First-principles data

## I12 Pt1 Tb7 (R-3, No. 148)
r2SCAN+rVV10 results
bulk over shear modulus: 1.56
longitudinal sound speed: 2.66 km/s
transverse sound speed: 1.56 km/s
mean sound speed: 1.73 km/s
Debye temperature: 155 K
minimum lattice thermal conductivity: 0.29 W/(m K)

## Cu1 F6 Te1 (P-1, No. 2)
r2SCAN+U results
largest spin moment within a sphere: 0.80 μB

## CuAu-I ordered InGaAs2 (P-4m2), Be on Ga's site next to a vacancy of In, an ordered alloy
HSE06 hybrid DFT results
remark: Be_Ga–v_In can rearrange into a lower defect; v_In can rearrange into a lower defect
binding energy (positive if they attract) (Be_Ga(-1) + v_In(-1) → Be_Ga–v_In(-2)): -0.19 eV

## C3 N6 Y2 (C2/m, No. 12), biaxial ε∥ = -4.5%, (001) plane
HISS results
lowest optical phonon at the zone centre (negative if imaginary): 123.8 cm⁻¹

## NbV4Mo3 (Pmmm)
r2SCAN meta-GGA results
remark: metallic, and in good metals electrons carry most of the heat
bulk over shear modulus: 6.00
longitudinal sound speed: 5.67 km/s
transverse sound speed: 2.10 km/s
mean sound speed: 2.38 km/s
Debye temperature: 290 K
minimum lattice thermal conductivity: 0.92 W/(m K)

## Ho4Ir7Ge6 (Im-3m)
r2SCAN meta-GGA results
remark: metallic, and in good metals electrons carry most of the heat
electronic thermal conductivity by Wiedemann Franz at 300 K: 18 W/(m K)
bulk over shear modulus: 1.64
longitudinal sound speed: 4.77 km/s
transverse sound speed: 2.77 km/s
mean sound speed: 3.07 km/s
Debye temperature: 356 K
minimum lattice thermal conductivity: 0.87 W/(m K)

## La3 Na3 Pa1 S8 (R-3m, No. 166)
HSE06 hybrid DFT results
calculated least direct gap: 1.68 eV

## AlBiS2 (R-3m), (11-20) surface, 7.0 Å film
r2SCAN meta-GGA results
surface ionization energy: 4.76 eV

## Cr1 O8 P2 Sr1 Zn1 (P-1, No. 2)
HSE06 hybrid DFT results
sizes of the largest moments within atomic spheres (Cr): 3.08 μB

## GaICl (C2/m)
r2SCAN+rVV10 shifted to the HSE06 gap results
onset of direct absorption at 1 per μm: 3.11 eV
calculated onset above band gap: 0.04 eV
onset of direct absorption at 10 per μm: 3.97 eV
direct absorption at 589 nm: 0.00 per μm
efficiency of an ideal solar cell 0.5 μm thick by direct absorption: 3.3 %

## scheelite yttrium orthoniobate, W incorporated on the Nb sublattice (WNb)
HSE06 hybrid DFT results
transition level above valence band (+1/0): 3.93 eV
transition level below conduction band (+1/0): 1.53 eV

## Li3MnF5 (P-1)
r2SCAN+U results
mean electron effective mass: 0.80 m_e

## Cu4 O1 S3 (I-42m, No. 121), under 7.5 GPa pressure
HSE06 hybrid DFT results
remark: without LO-TO splitting
highest zone-center phonon frequency: 459 cm-1

## Ag3 Cs1 Gd2 Te5 (Cmcm, No. 63)
r2SCAN+rVV10 results
mean phonon frequency (Cs): 61 cm-1
mean phonon frequency (Ag): 77 cm-1
mean phonon frequency (Gd): 90 cm-1
mean phonon frequency (Te): 103 cm-1

## ordered Sc3Ga0.5Al0.5 (P4/mmm, No. 123)
r2SCAN meta-GGA results
site moments (Ga): -0.08 μB
site moments (Al): -0.06 μB

## Ag1 Sc4 Zr1 (P4/mmm, No. 123), +2.4% biaxial (001) strain at constant perpendicular cell length
r2SCAN meta-GGA results
mean distance to the nearest neighbour: 3.108 Å
shortest distance from Zr to its first shell of neighbours: 3.234 Å
longest distance from Zr to its first shell of neighbours: 3.318 Å

## B4 Ho1 Re1 (Pbam, No. 55)
r2SCAN meta-GGA results
permittivity at 633 nm (ε1): 7.9
permittivity at 633 nm (ε2): 16

## Ag1 B1 Se2, Al incorporated on the B sublattice (AlB) in a sheet, substitution level 1/8
HSE06 hybrid DFT results
lattice constant a: 4.540 Å
lattice constant b: 7.537 Å
height between the outermost atoms: 3.672 Å
mean distance from the doped site to its 3 nearest neighbours: 2.366 Å
change in area per atom: 1.738 %

## KNaPaF6 (P-3)
r2SCAN meta-GGA results
sizes of spin moments (with spin-orbit coupling, Pa): 0.75 μB

## non-crystalline Hf33.33O66.67, Se incorporated on the Hf site (SeHf), averaged over sites
HSE06 hybrid DFT results
remark: this method failed its lab check; a learned potential made the glass; only 2 of 5 sites gave a value
effective correlation energy U (charge +1): -1.11 eV
effective correlation energy U (charge 0): 2.53 eV

## MgWFe4 (F-43m)
r2SCAN meta-GGA results
bulk modulus: 153 GPa

## Au1 Na1 Te2 (C2/m, No. 12)
MACE-MPA-0 (machine-learned potential) results
remark: doubtful: it relaxed to a cell whose proportions differ from the given one's by over 8%
volume: 33.9 Å³/atom

## S8 Ta4 Ti1 (P63/mmc, No. 194)
HSE06 hybrid DFT results
sizes of the largest moments within atomic spheres (Ti): 0.81 μB

## Sn2ZnO3 (Pmn21), neutral O vacancy (next to 1 Sn and 2 Zn), 24-atom cell, from the pure elements
r2SCAN+rVV10 results
formation energy: 4.03 eV

## Co1 Ru1 Sc1 (Imma, No. 74)
r2SCAN meta-GGA results
elastic constant (C44): 61.5 GPa
elastic constant (C55): 87.0 GPa
elastic constant (C66): 32.6 GPa

## β-Zn2(SeO3)Cl2
r2SCAN+rVV10 results
energy above hull: 1 meV/atom
cohesive energy: 3.46 eV/atom
density: 3.76 g/cm³
measured: Zn2(SeO3)Cl2 (α, orthorhombic, Pccn): density = 3.64 g/cm³ (X-ray density)

## Ba2 Fe1 N3 Sr1 (Pm, No. 6)
r2SCAN meta-GGA results
formation energy: -0.74 eV/atom

## kieserite (MgSO4·H2O)
r2SCAN meta-GGA results
elastic constant (C46): 5.3 GPa

## Fe3 Ir4 (I4/mmm, No. 139)
r2SCAN meta-GGA results
colour CIELAB (L*): 86
colour CIELAB (a*): 0.00
colour CIELAB (b*): 2
colour CIELAB (C*): 2

## Ca2SiO4 (Pbam)
vdW-DF-cx results
volume: 11.1 Å³/atom
measured: Ca2SiO4 (P21/c): volume = 12.38 Å³/atom (diffraction)

## non-crystalline Te67Si20In13
r2SCAN+rVV10 results
remark: a learned potential made the glass
electronic dielectric constant: 9.95
static dielectric constant: 15.3

## Ag6 Ga8 In1 (R-3, No. 148)
r2SCAN meta-GGA results
field gradient Vzz (Ag): 2.65 ×10²¹ V/m²
field gradient's asymmetry (Ag): 0.73
field gradient Vzz (In): 20.9 ×10²¹ V/m²
field gradient's asymmetry (In): 0.00
quadrupole coupling size (In): 390 MHz
highest NQR line (In): 64.9 MHz